Simulation summary

According to r2SCAN meta-GGA, SrMoO3(HAsO4)·H2O (C2/c) has a single-crystal elastic constant C11 of 63.4 GPa, a single-crystal elastic constant C12 of 18.2 GPa, a single-crystal elastic constant C13 of 23.3 GPa, a single-crystal elastic constant C22 of 93.1 GPa, a single-crystal elastic constant C23 of 43.7 GPa and a single-crystal elastic constant C33 of 71.3 GPa. At the r2SCAN meta-GGA level, a Cr dopant on a Ga site (Cr_Ga) (site 2 of 2) in monoclinic gallium(III) selenide (substituted fraction x = 1/12) shows a net spin magnetisation per cell of 3 Bohr magnetons and a highest spin magnetic moment among all atomic sites of 2.973 Bohr magnetons. At the r2SCAN meta-GGA level, HfNb3Mn4 (P4/mmm) shows a CIE 1976 lightness of 83, a CIE 1976 a* coordinate of -1, a color parameter b* of -1 and a C*ab of 2. At the r2SCAN meta-GGA level, ZrIr2Zn (Fm-3m) shows a shear modulus G of 87 GPa and a Young's modulus of elasticity of 232 GPa. At the r2SCAN with hybrid band edges level, an amorphous Al0.5Y0.5O1.09N0.27/gallium nitride stack (remark: a learned potential made the glass) shows a hole barrier height of 0.17 eV. According to r2SCAN meta-GGA, MgTaNi2 (P4/mmm) has an absorption cross section per unit volume of a small sphere in water from 400 to 700 nm of 19 μm²/μm³ and an absorption cross section per unit volume of a small sphere in water from 700 to 1350 nm of 5.2 μm²/μm³. At the r2SCAN meta-GGA level, SrAuInGa2 (Imm2) shows an interband ε2 at 0.5 eV of 28, an interband ε2 at 0.75 eV of 18, an interband ε2 at 1 eV of 18, an interband ε2 at 1.25 eV of 24, an interband ε2 at 1.5 eV of 33 and an interband ε2 at 2 eV of 18. According to GGA-PBEsol, MgCdZn2O4 (I-4m2) has an atomic volume of 11 Å^3/atom. At the r2SCAN meta-GGA level, Ag2NiTi2S6 (P-31m) shows a mean local plus induced spin moment per Ni atom of 2 Bohr magnetons. According to r2SCAN meta-GGA, Ti10In3Sb3 (P-62m) has a resistivity–mean free path product along the worst axis of 43.7 ×10⁻¹⁶ Ω m². At the r2SCAN meta-GGA level, La2TiRh3As4 (P-4m2) shows a size of the Ti NMR quadrupolar coupling CQ of 7.35 MHz and a position of the highest-frequency peak in the titanium NQR spectrum of 1.57 MHz. At the HSE06 hybrid DFT level, N on O's site next to Sc on Hf's site in monoclinic HfO2 (P21/c) (remark: N_O–Sc_Hf(+4) has rearranged away from the named sites) shows a pairing energy (isolated defects minus complex) for (N_O-Sc_Hf)^{4+} from N_O^{4+} + Sc_Hf^{0} of 1.85 eV. According to r2SCAN meta-GGA, a largely disordered Ir3Tl gate on amorphous hafnium silicate (remark: a learned potential made the glass) has a vacuum work function of the separated metal slab of 4.289 eV and an unrelaxed W_sep of 0.564 J m⁻². According to DFT-LDA, Mg2Cr2O7 (C2/m) (UUD spin structure) has a highest spin magnetic moment among all atomic sites of 0.892 Bohr magnetons and a ΔE relative to the FM-initialised state of -2.123 meV per Cr atom. At the HSE06 hybrid DFT level, CoV3O8 (P1) shows a magnitude of the largest Co magnetic moment within atomic spheres of 2.50 Bohr magnetons and a magnitude of the largest V magnetic moment within atomic spheres of 0.67 Bohr magnetons. Experimentally, CoV3O8 (alpha, orthorhombic Ibam) has an ordered moment of 3.53 μB (for Co, 5 K, single crystal neutron diffraction). At the QSGW level, Li2H6PtO6 (P-3) shows a computed energy band gap of 6.6 eV. According to vdW-DF-cx, a sheet of 1T-tantalum disulfide (5-layer) has a WF of 5.2 eV. Experimentally, TaS2 (P-3m1) has a work function of 5.2 eV. According to r2SCAN+U, the (110) facet of KNiGa2(PO4)3·2H2O (C2/c) (O termination above H, a half layer of O and P) has a local moment on the nickel atoms nearest the surface of 1.68 Bohr magnetons. At the r2SCAN meta-GGA level, the (001) facet of ErFe2Al (Pmma) shows a WF of 3.6 eV. According to r2SCAN meta-GGA, YPtAsO (P4/nmm) has a DOS at EF of 0.37 per eV per atom. At the r2SCAN meta-GGA level, a Bi dopant on an Y site (Bi_Y) (site 2 of 2) in Y2MnSnO6 (R3) (substituted fraction x = 1/8) shows a lattice parameter along the a axis of 5.607 Å, a c lattice constant of 14.47 Å, an average nearest-neighbor distance at the 6-coordinate dopant site of 2.367 Å and a volumetric strain based on volume per atom of 0.481 %. According to r2SCAN meta-GGA, InGa3O6 (P-1) has a bulk modulus B of 165 GPa. According to r2SCAN+rVV10, C12H12Br2CdN2 (C2/c) has a m*_DOS (electrons) of 6.1 m_0, a Nc at room temperature of 3.8e+20 cm⁻³, a gap to the next-higher conduction band of 0.39 eV, a hole mass of 5.4 m_0, a valence-band density-of-states effective mass of 6.1 m_0 and an effective DOS Nv (T = 300 K) of 3.8e+20 cm⁻³. According to r2SCAN meta-GGA, CaFeRhGe2 (I-4m2) (remark: metallic, and in good metals electrons carry most of the heat) has a bulk-to-shear modulus ratio of 1.98, a compressional wave velocity of 5.07 km s⁻¹, a vt of 2.79 km s⁻¹, an average sound velocity of 3.11 km s⁻¹, a Debye temperature (ΘD) of 356 K and a minimum lattice thermal conductivity κ_min of 0.88 W/m-K.